Calculated properties

compound & symmetry & case & experiment & method & result \\
\hline
tetragonal Sn₃Au₂In₂ & I4/mmm & - & - & r2SCAN & cell parameter a 3.322 Å; cell length c 30.04 Å; ρ_calc 9.817 g/cm^3; average nearest-neighbour interatomic distance 3.084 Å \\
SnCdP₂ chalcopyrite & - & - & a = 5.9, c = 11.513 Å (X-ray diffraction) & r2SCAN+D4 & cell parameter a 5.912 Å; cell length c 11.554 Å \\
monazite EuPO₄ & - & - & b = 6.864 Å (powder X-ray diffraction, on the paper's own axes) & HSEsol & cell parameter a 6.296 Å; b 6.831 Å; cell length c 7.960 Å; β angle 126.18 deg \\
monoclinic Ni₃Ir₇ & C2/m & under biaxial strain of +1.5% in the (001) plane & - & PBEsol & cell parameter a 13.72 Å; b 3.806 Å; cell length c 5.246 Å; ρ_calc 18.91 g/cm^3; average nearest-neighbour interatomic distance 2.608 Å; shortest Ir–neighbor distance in the first coordination shell 2.603 Å \\
orthorhombic Pd₂V & Immm & -1.6% [001] uniaxial strain & Pd2V (Immm): a = 2.75, b = 3.751, c = 8.25 Å (diffraction, on the paper's own axes) & r2SCAN & cell parameter a 2.717 Å; b 3.814 Å; cell length c 8.130 Å; ρ_calc 10.40 g/cm^3; average nearest-neighbour interatomic distance 2.671 Å; shortest V–neighbor distance in the first coordination shell 2.693 Å \\
CsYCdSe3 & Cmcm & - & a = 4.239, b = 15.819, c = 11.064 Å (153 K, diffraction, on the paper's own axes) & r2SCAN+D3 & cell parameter a 4.247 Å; b 15.872 Å; cell length c 11.098 Å \\
monoclinic Ti₅VC₆ & C2/m & under biaxial strain of +1.5% in the (100) plane & - & r2SCAN & cell parameter a 5.238 Å; b 9.258 Å; cell length c 5.345 Å; ρ_calc 4.937 g/cm^3; average nearest-neighbour interatomic distance 2.148 Å; shortest C–neighbor distance in the first coordination shell 2.136 Å \\
La3NiCu3 & C2/m & - & - & r2SCAN & cell parameter a 10.75 Å; b 4.006 Å; cell length c 15.73 Å; ρ_calc 6.946 g/cm^3; average nearest-neighbour interatomic distance 2.702 Å; conventional-cell β 109.8 deg \\